Calculations on tetragonal IrPtCu2 in P4/mmm, No. 123 with GGA-PBE yield a ρ of 15.68 g/cc, an energy above the convex hull of competing phases of 226 meV atom⁻¹, a cohesive energy of 4.86 eV/atom and an electronic density of states at the Fermi level N(EF) of 1.53 per eV per atom. Calculations on B2 ScAg in Pm-3m (at 7.5 GPa) with PET-MAD-S 1.6 (machine-learned potential) yield a V/N of 18.5 Å³ per atom. In the lab, ScAg (Pm-3m) at ambient pressure shows a volume of 19.86 Å³/atom (diffraction). Calculations on BaPdSb in Pnma (no spin) with r²SCAN yield a bulk modulus B of 52 GPa. With rigid-ion Morse (force field), we obtain for tetragonal ordered Mg0.5Zn0.5O in P4/mmm, No. 123 (uniaxially strained by -4.5% along [100], zero transverse strain) a strain energy Es of 21.30 meV atom⁻¹ and a uniaxial stress (tension positive) of -17.26 GPa. Calculations on trigonal Ti2CBr2 in P-3m1, No. 164 with r2SCAN+rVV10 yield a minimum plasma energy over polarizations of 0.25 eV, an α_sol (flat surface) of 60 %, a negative of the ratio of the real to the imaginary part of the permittivity at 633 nm of 0.00 and a R(633 nm) of 30 %. With HSE, we obtain for Ba2ZrS4 in I4/mmm a theoretical Eg^dir of 1.53 eV. With r²SCAN, we obtain for beta-cristobalite silicon(IV) oxide in I-42d, No. 122 ((001)-plane biaxial strain: -3%) a theoretical smallest direct gap of 6.690 eV. In experiments on unstrained SiO2 (P42/mnm), the optical gap is 8.75 eV (single crystal, 290 K, optical absorption threshold). With r²SCAN, we obtain for SrGa2Te4 in I422 a highest Γ-point phonon frequency without LO–TO splitting of 234 cm⁻¹, a position of the strongest IR band of 182 cm⁻¹, an IR intensity ratio I_max/ΣI of 44 %, an integrated intensity of the strongest infrared band of 585 km/mol per formula unit and a volume-normalised total infrared band strength of 5.64 km/mol per Å³.